{"compound": "Sr₂CaF₆", "space_group": "I4/mmm, #139", "method": "a hybrid's calculation of manganese's light (HSE06 ΔSCF on r²SCAN+U's structure, scaled to measurement)", "energy of Mn²⁺'s emission [eV]": 2.4}
{"compound": "MgBeSe₂", "space_group": "Pna2₁, #33", "method": "a hybrid's calculation of manganese's light (HSE06 ΔSCF on r²SCAN+U's structure, scaled to measurement)", "energy of Mn²⁺'s emission [eV]": 2.173}
{"compound": "MgSbO2Cl", "space_group": "P21/m", "method": "a hybrid's calculation of manganese's light (HSE06 ΔSCF on r²SCAN+U's structure, scaled to measurement)", "energy of Mn²⁺'s emission [eV]": 1.875}
{"compound": "CaTeO4", "space_group": "Pbcn", "method": "a hybrid's calculation of manganese's light (HSE06 ΔSCF on r²SCAN+U's structure, scaled to measurement)", "energy of Mn²⁺'s emission [eV]": 2.242}
{"compound": "CaCO₃", "space_group": "P321, #150", "method": "a hybrid's calculation of manganese's light (HSE06 ΔSCF on r²SCAN+U's structure, scaled to measurement)", "energy of Mn²⁺'s emission [eV]": 2.012}
{"compound": "CaGa2O4", "space_group": "Pna21", "method": "a hybrid's calculation of manganese's light (HSE06 ΔSCF on r²SCAN+U's structure, scaled to measurement)", "energy of Mn²⁺'s emission [eV]": 2.179}
{"compound": "RbTlMgSnO₄", "space_group": "R3c, #161", "method": "a hybrid's calculation of manganese's light (HSE06 ΔSCF on r²SCAN+U's structure, scaled to measurement)", "energy of Mn²⁺'s emission [eV]": 2.19}
{"compound": "wurtzite ZnS", "space_group": "P6₃mc, #186", "method": "a hybrid's calculation of manganese's light (HSE06 ΔSCF on r²SCAN+U's structure, scaled to measurement)", "energy of Mn²⁺'s emission [eV]": 2.133}